Simulation summary

At the HSEsol level, KMgInSb2 (P3m1) shows a V/N of 32 A^3/atom.
According to GGA-PBEsol, HfGeS (P4/nmm, no. 129) has a V/N of 17 A^3/atom. In the lab, it shows a volume of 17.25 Å³/atom (diffraction).
At the GGA-PBE level, hcp Mg (+0.5% biaxial strain in the (0001) plane) shows a V/N of 23 A^3/atom. As measured, unstrained Mg (P63/mmc) has a volume of 23.79 Å³/atom (diffraction).
At the PET-OMAD-S (machine-learned potential) level, L12 ZrIr$_{3}$ (Pm$\bar{3}$m, no. 221) (+3% biaxial strain in the (001) plane) shows a V/N of 16 A^3/atom. Measurements on unstrained ZrIr3 (Pm-3m) find a volume of 15.33 Å³/atom (diffraction).
According to r2SCAN+rVV10, farringtonite Mg$_{3}$(PO$_{4}$)$_{2}$ (P2$_{1}$/c, no. 14) has a V/N of 12 A^3/atom. Experimentally, Mg3(PO4)2 (P21/c) has a volume of 10.99 Å³/atom (diffraction).
According to r2SCAN+rVV10, Nb$_{2}$CSb$_{2}$ (P$\bar{3}$m1, no. 164) has a V/N of 19 A^3/atom.
At the r2SCAN+U level, Sr$_{2}$CuTiO$_{5}$ (P4mm, no. 99) shows a V/N of 13 A^3/atom.
According to r²SCAN, Cu$_{6}$IrO$_{8}$Cl (Fm$\bar{3}$m, no. 225) has a V/N of 12 A^3/atom.
According to GGA-PBE, zinc-blende GaAs (F-43m) has a V/N of 24 A^3/atom. Experimentally, it has a volume of 22.59 Å³/atom (diffraction).
According to r²SCAN, ThMn$_{2}$AlSi$_{2}$ (Cmmm, no. 65) has a V/N of 16 A^3/atom.
At the rev-vdW-DF2 level, Al$_{2}$Ge$_{4}$O$_{11}$ (P$\bar{1}$, no. 2) (-1% uniaxial strain along [010]) shows a V/N of 14 A^3/atom.
According to PET-OMat-S (machine-learned potential), ZrScN$_{2}$ (Pmmn, no. 59) (2 + 2 superlattice) has a V/N of 12 A^3/atom.
According to GGA-PBE, Ba$_{7}$Cu$_{4}$S$_{4}$ (P$\bar{3}$m1, no. 164) has a V/N of 32 A^3/atom.
At the PET-OMAD-S (machine-learned potential) level, InAl$_{2}$P$_{2}$As (I$\bar{4}$m2, no. 119) (+1.5% biaxial strain in the (001) plane) shows a V/N of 23 A^3/atom.
According to r²SCAN, Laves phase CsBi$_{2}$ (no spin) has a V/N of 39 A^3/atom.
At the r²SCAN level, NaCdVO$_{4}$ (Cmcm, no. 63) shows a V/N of 13 A^3/atom. When it is measured, the volume is 13.19 Å³/atom (diffraction).